Calculated properties

DFT-r2SCAN gives tetragonal GeHfTi in I4/mmm an unscreened plasma frequency of 3.13 eV, a Fermi velocity vF (rms) of 3.52 ×10⁵ m/s, a bulk resistivity × electron mean free path of 19.7 ×10⁻¹⁶ Ω m², a plasma frequency along the direction where it is lowest of 1.82 eV, a max. plasma freq. of 3.61 eV and a ρ × λ (best axis) of 15.7 ×10⁻¹⁶ Ω m².
r²SCAN+U predicts that triclinic BaO₃V in P1 has a shortest V–O distance of 1.78 Å and a shortest Ba–O distance of 2.77 Å.
DFT-HSE06 gives monoclinic O₈V₃Zn in P2₁/m a theoretical direct gap Eg^dir of 2.11 eV.
DFT-r2SCAN predicts that tetragonal CInMnSc₂ in P4/mmm has a 5p-projected electron count per In site in the occupied bands of 2.7, a centre of gravity of the occupied In 5p states with respect to the Fermi energy of -2.08 eV, a 2p-projected electron count per C site in the occupied bands of 3.6 and a centre of gravity of the occupied C 2p states with respect to the Fermi energy of -3.12 eV.
DFT-r2SCAN predicts that CdRuF6 in R-3 has a hull distance of 0.0 meV atom⁻¹, an atomisation energy per atom of 3.76 eV atom⁻¹ and a crystallographic density Dx of 4.87 g/cm^3.
DFT-PBEsol gives tetragonal ordered Ga₀.₆Al₀.₄As₀.₄Sb₀.₆ in I4̄m2 an average volume per atom of 26.3 Å3/atom.
DFT-r2SCAN predicts that ZnAs2O4 in P42/mbc (at 600 K) has an intragranular κ_lat along the a axis (grain size 100 nm) of 1.1 W/mK, a b-axis lattice thermal conductivity of a single 100 nm grain of 1.1 W/mK and a κL along c in a single 100 nm grain of 2.4 W/mK.
DFT-r2SCAN gives monoclinic O₇Ti₂Y₂ in C2/m (300 K) an intragranular κ_lat along the a axis (grain size 100 nm) of 3.1 W/mK, a b-axis lattice thermal conductivity of a single 100 nm grain of 2.5 W/mK and a κL along c in a single 100 nm grain of 2.6 W/mK.
HSE06 + SOC gives HgₓCd₁₋ₓS (x = 0.625)/HgₓMg₁₋ₓS (x = 0.4375) (substrate: InP(001)) a conduction-band edge of Hg₀.₄₃₇₅Mg₀.₅₆₂₅S above that of Hg₀.₆₂₅Cd₀.₃₇₅S of 0.794 eV, a valence-band edge of Hg₀.₆₂₅Cd₀.₃₇₅S above that of Hg₀.₄₃₇₅Mg₀.₅₆₂₅S of 0.419 eV, a theoretical band gap of Hg₀.₆₂₅Cd₀.₃₇₅S of 0.926 eV and a theoretical band gap of Hg₀.₄₃₇₅Mg₀.₅₆₂₅S of 2.139 eV.
r²SCAN+rVV10 predicts that triclinic C₃₂H₃₀Si₂ in P1̄ has an elastic tensor component C45 of 1.1 GPa, an elastic tensor component C46 of 1.6 GPa and an elastic tensor component C56 of -0.2 GPa.
MACE-MPA-0 (machine-learned potential) predicts that In2Ga2AsP2Sb in P2 has a wavenumber of the lowest-lying optical phonon at the Brillouin zone centre (negative if imaginary) of 54.93 cm⁻¹.
DFT-HSE06 predicts that chalcopyrite As₂CdSi in I4̄2d has a theoretical direct gap Eg^dir of 1.43 eV, a crystallographic density Dx of 5.03 g/cm^3 and a formation energy with respect to competing phases of -42 meV atom⁻¹. As measured, it has a band gap of 1.55 eV and a density of 5.12 g/cm³ (chalcopyrite, from lattice constants).
r²SCAN with HSE06 band edges gives a substitutional Al impurity at the Hf site in cubic HfOS in P2₁3 (remark: further charges may be stable) a full width at half maximum of the emission band at 300 K for electron capture at charge 0 of 0.52 eV.
r²SCAN+rVV10 shifted to the HSE06 gap predicts that monoclinic Nb₂PS₁₀Tl in Pc has a theoretical onset–gap separation (E_onset − E_gap) of 0.21 eV, a direct absorption onset at α = 10 μm⁻¹ of 3.25 eV, a direct-transition absorption coefficient α(589 nm) of 0.00 per μm and a limiting efficiency of a 0.5-micrometre-thick solar cell based on the direct absorption spectrum of 14.1 %.
DFT-r2SCAN gives the (130) surface of KLuZnSe3 in Cmcm a surface energy per unit area of 0.37 J m⁻².
DFT-r2SCAN gives CsSbBrF3 in P-1 a 4p-projected electron count per Br site in the occupied bands of 5.6, a centre of gravity of the occupied Br 4p states with respect to the top of the valence band of -0.81 eV, a 2p-projected electron count per F site in the occupied bands of 5.6 and a centre of gravity of the occupied F 2p states with respect to the top of the valence band of -3.91 eV.
DFT-r2SCAN predicts that cubic ordered Ga₀.₂₅Al₀.₇₅As in P4̄3m has a theoretical direct gap Eg^dir of 1.70 eV. Measurements on Ga0.25Al0.75As (alloy, F-43m) find a smallest direct gap of 2.42 eV (300 K, Schottky barrier photoresponse).
DFT-r2SCAN gives monoclinic GaInMg₂Zn in P2₁/m a ħω_p (intraband, unscreened) of 5.42 eV, a minimum Drude plasma frequency over polarization directions of 4.64 eV, a lowest-energy plasmon of 12.12 eV, a plasmonic quality factor −ε1/ε2 at 633 nm of 0.67, an αs (opaque sample) of 26 % and a luminous transmittance of a 10 nm thick film of 13 %.
WC gives MnCoAl in I4mm (on the lattice of MnCoGa) a magnetization M of 1.27 μB/atom.
DFT-HSE06 gives orthorhombic perovskite CaO₃V a theoretical bandgap energy of 1.67 eV.
DFT-r2SCAN predicts that tetragonal CMg₂Ni₆ in P4/mmm has a Ni 3d partial density of states at the Fermi level per eV per Ni atom of 0.15 and a C 2p partial density of states at the Fermi level per eV per C atom of 0.063.
DFT-r2SCAN predicts that orthorhombic Al₂MgZn₆ in Immm has a ħω_p (intraband, unscreened) of 7.27 eV, a minimum Drude plasma frequency over polarization directions of 6.84 eV, a lowest-energy plasmon of 12.86 eV, a plasmonic quality factor −ε1/ε2 at 633 nm of 1.2, an αs (opaque sample) of 18 % and a luminous transmittance of a 10 nm thick film of 11 %.
DFT-r2SCAN predicts that trigonal C₉CrTa₁₇ in P3m1 has a highest magnetic moment on any atom of 1.94 μB, a magnetization of 0.00 T, an absolute spin polarisation at the Fermi level of 0.00 % and an energy by which FM order is favored over the best competing order of -33 meV per magnetic atom.
DFT-HSE06 predicts that a (0001)-oriented surface of hexagonal AuK₅P₂ in P6₃/mmc (outermost layer K, subsurface P, from the bulk band edges) has a surface electron affinity (EA) of 0.84 eV.